{"formula": "rhombohedral Hg₃(BO₃)₂ (mercury(II) orthoborate)", "sg": "No. 167", "xc": "hybrid DFT (HSE06)", "computed VBM–CBM gap [eV]": 3.89}
{"formula": "Tl2U2Se5", "sg": "Cmce", "xc": "hybrid DFT (HSE06)", "computed VBM–CBM gap [eV]": 1.05}
{"formula": "NaZrAsO5", "sg": "C2/c", "xc": "r2SCAN0+SOC", "computed VBM–CBM gap [eV]": 6.33}
{"formula": "rhombohedral LiO₆Ti₂Y", "sg": "No. 146", "case": "+1% [112̄0] uniaxial strain", "xc": "PBEsol0", "computed VBM–CBM gap [eV]": 5.47}
{"formula": "P4O7Se", "sg": "P21/c", "xc": "G0W0 with spin-orbit coupling", "computed VBM–CBM gap [eV]": 6.54}
{"formula": "orthorhombic CdTe (cadmium telluride)", "sg": "No. 59", "observed": "CdTe (F-43m): band gap 1.45 eV (bulk)", "xc": "hybrid DFT (HSE06)", "computed VBM–CBM gap [eV]": 1.69}
{"formula": "monoclinic Mg₂PbTe₄Zn", "sg": "No. 6", "xc": "DFT (LDA)", "computed VBM–CBM gap [eV]": 0.67}
{"formula": "Cr3MnGa2", "sg": "P4mm", "xc": "hybrid DFT (HSE06)", "computed VBM–CBM gap [eV]": 0.00}
{"formula": "BaMg3(P2O7)2", "sg": "P21/c", "xc": "DFT (r2SCAN)", "computed VBM–CBM gap [eV]": 6.14}
{"formula": "hexagonal ordered NbSe₁.₅Te₀.₅", "sg": "No. 187", "xc": "HSE06+D3(BJ)", "computed VBM–CBM gap [eV]": 0.00}
{"formula": "cubic OPb₃Sn", "sg": "No. 221", "case": "lattice parameters set to Ca₃SnO values", "xc": "hybrid DFT (HSE06)", "computed VBM–CBM gap [eV]": 0.00}
{"formula": "tetragonal CuGaTe₄Zn₂", "sg": "No. 121", "xc": "hybrid DFT (HSE06)", "computed VBM–CBM gap [eV]": 1.77}
{"formula": "rhombohedral CeNaSSe", "sg": "No. 160", "xc": "hybrid DFT (HSE06)", "computed VBM–CBM gap [eV]": 2.93}
{"formula": "monoclinic Ag₂Na₂NpSe₄", "sg": "No. 12", "xc": "hybrid DFT (HSE06)", "computed VBM–CBM gap [eV]": 1.41}
{"formula": "hexagonal BN (boron nitride)", "sg": "No. 187", "case": "-4.5% [11̄00] uniaxial strain", "observed": "unstrained BN (P-6m2): optical gap 6.04 eV (deep-UV cryogenic micro-photoluminescence of the exciton)", "xc": "hybrid DFT (HSE06)", "computed VBM–CBM gap [eV]": 5.63}
{"formula": "tetragonal PdV", "sg": "No. 129", "xc": "PBEsol+DMFT", "computed VBM–CBM gap [eV]": 0.00}
{"formula": "Sr2YLaIr", "sg": "P4/mmm", "xc": "DFT-PBEsol", "computed VBM–CBM gap [eV]": 0.00}
{"formula": "tetragonal Ba₃Sn₂", "sg": "No. 96", "xc": "hybrid DFT (HSE06)", "computed VBM–CBM gap [eV]": 0.75}
{"formula": "CaNi2Sn2O7", "sg": "I4/mmm", "xc": "PBEsol+DMFT", "remark": "not the ground state", "computed VBM–CBM gap [eV]": 2.94}
{"formula": "C6H6IP", "sg": "P21/m", "case": "at 2 GPa", "xc": "r2SCAN+D3(BJ)", "computed VBM–CBM gap [eV]": 2.44}
{"formula": "rhombohedral K₄PaS₈Y₃", "sg": "No. 166", "xc": "r2SCAN+rVV10", "computed VBM–CBM gap [eV]": 0.00}
{"formula": "PbGe2Si5", "sg": "Pmm2", "xc": "DFT (r2SCAN)", "remark": "doubtful: the gap is so narrow that the bands may be crossed or inverted", "computed VBM–CBM gap [eV]": 0.08}
{"formula": "tetragonal AlHf₄Ni", "sg": "No. 124", "case": "(101)-oriented surface, 8.1 Å slab", "xc": "DFT (r2SCAN)", "computed VBM–CBM gap [eV]": 0.00}
{"formula": "Cu3ZnW4O16", "sg": "P1", "xc": "hybrid DFT (HSE06)", "computed VBM–CBM gap [eV]": 3.39}